HSE06+D3 gives dihafnium sulfide (P6₃/mmc) (NM calculation) a ρ_calc of 11.56 g cm⁻³. When Hf2S (P63/mmc) is measured, the density is 11 g/cm³ (x-ray). DFT-r2SCAN gives BeMoO4 (F-43m) a ρ_calc of 2.38 g cm⁻³, a formation energy ΔE_cp relative to the most competing phases of 13 meV atom⁻¹ and a cohesive energy of the solid of 5.82 eV/atom. DFT-r2SCAN gives LiAl(CN₂)₂ (Pmma) a volume per atom of 9.8 Å^3/atom. DFT-r2SCAN gives Na₁₃Mg₄(CO₃)₈Cl₅ (F23) (remark: without LO-TO splitting) an ω_max(Γ) of 1561 cm-1. r²SCAN+D4 predicts that scandium oxybromide (P4/nmm) has a net spin moment of 0.00 μ_B/atom. DFT (LDA) predicts that an atomically thin sheet of rhombohedral chromium(III) chloride (R-3) (number of layers: 1) has a cleaving energy of 0.24 J m⁻². DFT-r2SCAN predicts that γ′-TaCo₃ has a net spin moment of 0.46 μ_B/atom. DFT-PBEsol gives cubic BaF2 (Fm-3m) (at 2 GPa) a frequency of the lowest Γ-point optical mode (negative values denote imaginary frequencies) of 197.7 cm-1, a Tr(κ_L)/3 at 300 K of 10.15 W/(m K) and an orientation-averaged phonon thermal conductivity at 300 K for isotopically pure material of 10.19 W/(m K). In experiments on BaF2 (cubic, Fm-3m) at ambient pressure, the thermal conductivity is 11.7 W/(m K) (286 K). DFT-PBEsol gives zinc blende gallium phosphide (8 GPa) a direction-averaged hole mass m_h (harmonic mean) of 0.228 m₀, an isotropic shear modulus μ (Hill approximation) of 55.39 GPa, an isotropic Young's modulus in the Voigt–Reuss–Hill (VRH) scheme of 143.8 GPa, a single-crystal elastic constant C11 of 168.0 GPa and a single-crystal elastic constant C12 of 94.05 GPa. In the lab, GaP (F-43m) at ambient pressure shows a hole mass of 0.6 m_e (weighted average), a shear modulus of 55.3 GPa (isotropic average of measured elastic constants) and a C12 of 62.53 GPa (single crystal, 300 K). In the lab, GaP (zincblende, F-43m) shows a C11 of 141.2 GPa (single crystal, 300 K, n-type, 1-8e16 cm-3). In the lab, GaP (zincblende, F-43m) at ambient pressure shows a Young's modulus of 142.9 GPa (isotropic polycrystal average). r²SCAN+rVV10 gives NbMoTe (P4/nmm) a ρ_calc of 8.44 g cm⁻³, a cohesive energy of the solid of 5.28 eV/atom and a N(E_F) of 0.50 per eV per atom. linear response in PBEsol predicts that Na2PdSb (F-43m) has an electron-phonon coupling parameter λ_el-ph of 0.69. DFT-r2SCAN gives SiTeS (R-3) (anion: S) a ΔE_hydrolysis (to H₂S) of -1.53 eV per H₂O. DFT-r2SCAN predicts that C15 HfW₂ (Fd-3m) has a formation energy from the elements of -0.17 eV/atom. r²SCAN+D4 gives NbIO₆ (P2₁/c) a formation energy from the elements of -1.37 eV/atom. DFT-r2SCAN gives Y₃Ni₃C₂ (P-4m2) a volume per atom of 16.4 Å^3/atom. DFT-r2SCAN predicts that BaSn₂Ge (Cmcm) has a ρ_calc of 6.17 g cm⁻³, a formation energy ΔE_cp relative to the most competing phases of 93 meV atom⁻¹, a cohesive energy of the solid of 3.54 eV/atom and a N(E_F) of 0.37 per eV per atom.